Calculated properties

At the PBEsol level, Co6PtGe4 [P3m1] (biaxially strained by +3% in the (0001) plane, cell otherwise fixed) shows a magnetization M of 0.4 Bohr magnetons per atom. According to r²SCAN, TlScS2 [P63/mmc] has a magnetization M of 0.0 Bohr magnetons per atom. According to PBEsol+SOC, a (001)-oriented film of Pd4Ni (t_film ≈ 9 Å, surface ∥ parent {100}_cubic, outermost Pd → Li) has a magnetization M of 0.1 Bohr magnetons per atom. At the HISS level, Ba2CoPtN [P4/mmm] (at a pressure of 2 GPa) shows a magnetization M of 0.0 Bohr magnetons per atom. According to r²SCAN, Cu3FeS4 [I-42m] has a magnetization M of 0.4 Bohr magnetons per atom. According to r²SCAN+U, FeV(PO4)2F2 [P-1] has a magnetization M of 0.0 Bohr magnetons per atom. At the r²SCAN level, Sc4CP [C2/c] shows a magnetization M of 0.1 Bohr magnetons per atom. At the r²SCAN+U level, CuO2 [Pnnm] shows a magnetization M of 0.0 Bohr magnetons per atom. According to vdW-DF3-opt2, Na4Bi3 [Pmmm] has a magnetization M of 0.0 Bohr magnetons per atom. At the r²SCAN+U+rVV10 level, FeCl2·2H2O [C2/m] shows a magnetization M of 0.0 Bohr magnetons per atom. When FeCl2·2H2O (C2/m) is measured, the saturation moment per atom is 0.4722 μB (in a saturating field, 4 K, static-field magnetization). At the r²SCAN+U level, Ni3(PO4)2 [P-1] shows a magnetization M of 0.0 Bohr magnetons per atom. According to r²SCAN+U, NaFeTi3O8 [Cm] has a magnetization M of 0.0 Bohr magnetons per atom.